DFT results

monoclinic Ca$_{3}$TaO$_{6}$ (space group C2/m) by r2SCAN -> volume per atom 13.7 Å³ per atom
tetragonal MnFe$_{2}$ (space group I4/mmm) by r2SCAN -> volume per atom 12.2 Å³ per atom
tetragonal Mg$_{5}$CdZn$_{4}$Sn$_{2}$ (space group I4/mmm), +0.8% isotropic strain within the (001) plane by HSE06 -> volume per atom 20.3 Å³ per atom
monoclinic Ga$_{6}$P$_{3}$SbAs$_{2}$ (space group Cm) by r2SCAN -> volume per atom 22.4 Å³ per atom
trigonal AlSiP (space group P3m1) by r²SCAN+rVV10 -> volume per atom 20.4 Å³ per atom
cubic Li$_{2}$AgSn (space group Fm-3m) by r²SCAN-L -> volume per atom 17.2 Å³ per atom; vs lab value: volume 17.68 Å³/atom (diffraction)
orthorhombic MgZrIr (space group Pnma) by r2SCAN -> volume per atom 18.1 Å³ per atom
Zr2Mo2CN3 (space group Imm2) by r2SCAN -> volume per atom 11.4 Å³ per atom
monoclinic HfZrB (space group P2/m), -0.8% isotropic strain within the (001) plane by MACE-MPA-0 (machine-learned potential) -> volume per atom 16.4 Å³ per atom
Ta4NbW (space group C2/m), +1.6% biaxial strain in the (010) plane by r2SCAN -> volume per atom 17.9 Å³ per atom
tetragonal Sr$_{2}$Ag$_{3}$Zn$_{4}$Sn (space group P-4m2) by r2SCAN -> volume per atom 22.1 Å³ per atom
monoclinic Li$_{2}$Pb$_{3}$NpSe$_{6}$ (space group C2/m) by r²SCAN+rVV10 -> volume per atom 25.9 Å³ per atom
orthorhombic TiNb (space group Pmma) by r2SCAN -> volume per atom 17.7 Å³ per atom
Pt6ZnSb (space group Fm-3m) by r2SCAN -> volume per atom 15.6 Å³ per atom
Zr3NbFe2 (space group P4/mmm) by LDA -> volume per atom 16.4 Å³ per atom
monoclinic Mn(SO$_{4}$)$_{2}$ (space group C2/m) by r²SCAN+U+rVV10 -> volume per atom 11.5 Å³ per atom
R-Nb$_{2}$O$_{5}$, +1.5% isotropic strain within the (100) plane by AM05 -> volume per atom 14.2 Å³ per atom; vs lab value: unstrained Nb2O5 (C2/m): volume 14.64 Å³/atom (diffraction)
trigonal Cs$_{3}$AgMn$_{2}$Br$_{8}$ (space group P-3m1) by r²SCAN+U+rVV10 -> volume per atom 36.0 Å³ per atom
orthorhombic YZrCu$_{2}$ (space group Amm2) by HISS -> volume per atom 19.7 Å³ per atom
tetragonal ordered Mg$_{0.6}$Zn$_{0.4}$O (space group I4/mmm) by PET-OMAD-S (machine-learned potential) -> volume per atom 9.5 Å³ per atom
hexagonal TmIr$_{3}$B$_{2}$ (space group P6/mmm) by r2SCAN -> volume per atom 13.2 Å³ per atom
tetragonal Ga$_{2}$AlAs$_{3}$ (space group I-4m2) by GFN1-xTB (tight binding) -> volume per atom 23.2 Å³ per atom
zinc-blende Si$_{0.5}$Ge$_{0.5}$ (space group F-43m), pressure: 1.5 GPa by Tersoff (force field) -> volume per atom 20.9 Å³ per atom
rhombohedral KScO$_{2}$ (space group R-3m) by HSE06 -> volume per atom 13.7 Å³ per atom